Computed values

Task: estimate the r2SCAN meta-GGA result for CaAuAs (space group P63/mmc).
Answer: constant-volume heat capacity at 50 K 34.2 J/(mol K), constant-volume heat capacity at 100 K 57.0 J/(mol K), constant-volume heat capacity at 200 K 69.3 J/(mol K), constant-volume heat capacity at 298 K 72.3 J/(mol K), constant-volume heat capacity at 600 K 74.1 J/(mol K) and constant-volume heat capacity at 1000 K 74.7 J/(mol K)

Q: What does r2SCAN meta-GGA give for TmRbO2 (space group R-3m)?
A: The constant-volume heat capacity at 50 K is 23.2 J/(mol K), the constant-volume heat capacity at 100 K is 47.2 J/(mol K), the constant-volume heat capacity at 200 K is 75.2 J/(mol K), the constant-volume heat capacity at 298 K is 86.4 J/(mol K), the constant-volume heat capacity at 600 K is 96.0 J/(mol K) and the constant-volume heat capacity at 1000 K is 98.4 J/(mol K).

Task: estimate the r2SCAN+U result for VS3O9 (space group Cc).
Answer: constant-volume heat capacity at 50 K 51 J/(mol K), constant-volume heat capacity at 100 K 104 J/(mol K), constant-volume heat capacity at 200 K 172 J/(mol K), constant-volume heat capacity at 298 K 213 J/(mol K), constant-volume heat capacity at 600 K 277 J/(mol K) and constant-volume heat capacity at 1000 K 304 J/(mol K)

Q: What does r2SCAN meta-GGA give for CdSeO4·H2O (space group P21/c)?
A: The constant-volume heat capacity at 50 K is 33.3 J/(mol K), the constant-volume heat capacity at 100 K is 69.3 J/(mol K), the constant-volume heat capacity at 200 K is 114.3 J/(mol K), the constant-volume heat capacity at 298 K is 142.2 J/(mol K), the constant-volume heat capacity at 600 K is 181.8 J/(mol K) and the constant-volume heat capacity at 1000 K is 199.8 J/(mol K).

Task: estimate the r2SCAN meta-GGA result for D022 niobium trialuminide (NbAl3) (space group I4/mmm).
Answer: constant-volume heat capacity at 50 K 7.6 J/(mol K), constant-volume heat capacity at 100 K 36.8 J/(mol K), constant-volume heat capacity at 200 K 73.6 J/(mol K), constant-volume heat capacity at 298 K 86.4 J/(mol K), constant-volume heat capacity at 600 K 96.4 J/(mol K) and constant-volume heat capacity at 1000 K 98.4 J/(mol K)

Task: estimate the r2SCAN meta-GGA result for MnCrAs (space group P4/nmm).
Answer: constant-volume heat capacity at 50 K 21.9 J/(mol K), constant-volume heat capacity at 100 K 48.9 J/(mol K), constant-volume heat capacity at 200 K 66.3 J/(mol K), constant-volume heat capacity at 298 K 70.8 J/(mol K), constant-volume heat capacity at 600 K 73.8 J/(mol K) and constant-volume heat capacity at 1000 K 74.4 J/(mol K)

Task: estimate the r2SCAN meta-GGA result for AlNbO4 (aluminum niobate) (space group Pbcn).
Answer: constant-volume heat capacity at 50 K 6.6 J/(mol K), constant-volume heat capacity at 100 K 28.2 J/(mol K), constant-volume heat capacity at 200 K 76.2 J/(mol K), constant-volume heat capacity at 298 K 105.0 J/(mol K), constant-volume heat capacity at 600 K 135.6 J/(mol K) and constant-volume heat capacity at 1000 K 144.0 J/(mol K)
When AlNbO4 (C2/m) is measured, the heat capacity is 98.88 J/(mol K) (polycrystal, 273 K, DSC).

Task: estimate the r2SCAN+U result for KCr(C2O4)2·2H2O (space group C2/m).
Answer: constant-volume heat capacity at 50 K 64 J/(mol K), constant-volume heat capacity at 100 K 124 J/(mol K), constant-volume heat capacity at 200 K 210 J/(mol K), constant-volume heat capacity at 298 K 270 J/(mol K), constant-volume heat capacity at 600 K 372 J/(mol K) and constant-volume heat capacity at 1000 K 430 J/(mol K)

Q: What does r2SCAN meta-GGA give for MnLu2S4 thiospinel?
A: The constant-volume heat capacity at 50 K is 44.1 J/(mol K), the constant-volume heat capacity at 100 K is 98.7 J/(mol K), the constant-volume heat capacity at 200 K is 147.0 J/(mol K), the constant-volume heat capacity at 298 K is 161.0 J/(mol K), the constant-volume heat capacity at 600 K is 170.8 J/(mol K) and the constant-volume heat capacity at 1000 K is 173.6 J/(mol K).

Task: estimate the r2SCAN+rVV10 result for Tl2GeO3 (space group Cmc21).
Answer: constant-volume heat capacity at 50 K 51.6 J/(mol K), constant-volume heat capacity at 100 K 79.8 J/(mol K), constant-volume heat capacity at 200 K 108.6 J/(mol K), constant-volume heat capacity at 298 K 123.6 J/(mol K), constant-volume heat capacity at 600 K 141.0 J/(mol K) and constant-volume heat capacity at 1000 K 146.4 J/(mol K)

Q: What does r2SCAN meta-GGA give for Pb2CdMgRb4 (space group C2/m)?
A: The constant-volume heat capacity at 50 K is 144.8 J/(mol K), the constant-volume heat capacity at 100 K is 179.2 J/(mol K), the constant-volume heat capacity at 200 K is 193.6 J/(mol K), the constant-volume heat capacity at 298 K is 196.8 J/(mol K), the constant-volume heat capacity at 600 K is 199.2 J/(mol K) and the constant-volume heat capacity at 1000 K is 199.2 J/(mol K).

Q: What does r2SCAN meta-GGA give for chalcopyrite ZnSiAs2 (space group I-42d)?
A: The constant-volume heat capacity at 50 K is 23.6 J/(mol K), the constant-volume heat capacity at 100 K is 52.0 J/(mol K), the constant-volume heat capacity at 200 K is 80.0 J/(mol K), the constant-volume heat capacity at 298 K is 89.6 J/(mol K), the constant-volume heat capacity at 600 K is 97.2 J/(mol K) and the constant-volume heat capacity at 1000 K is 98.8 J/(mol K).